Calculated properties

SrIr2P2 (C2/c) by DFT-r2SCAN -> volume 19.4 Å³ per atom
PuAg2 (Immm) by DFT-r2SCAN -> volume 21.6 Å³ per atom
ScAlCO (P6_3mc) by DFT-r2SCAN -> volume 11.6 Å³ per atom [experiment: ScAlCO (R-3m): volume 11.55 Å³/atom (293 K, diffraction)]
Nb4VCo5 (P4/mmm) by DFT-PBEsol -> volume 13.1 Å³ per atom
Sc3N2S (P6_3/mmc) by DFT-r2SCAN -> volume 13.3 Å³ per atom
Pt3In2 (P6_3/mmc) by DFT-r2SCAN -> volume 18.9 Å³ per atom
Na5PS4Cl2 (Amm2) by DFT-r2SCAN -> volume 23.9 Å³ per atom
SrZn15S16 (Pm) by r2SCANh -> volume 20.4 Å³ per atom
Sr2TiSiO6 (P2_1/m) by DFT-r2SCAN -> volume 13.2 Å³ per atom
Hf3Zr2Co2 (C2/m) by DFT-r2SCAN -> volume 19.1 Å³ per atom
ZnGaF5 (Immm) by DFT-r2SCAN -> volume 12.4 Å³ per atom
BaPdIn4 (Cmcm) by DFT-r2SCAN -> volume 26.1 Å³ per atom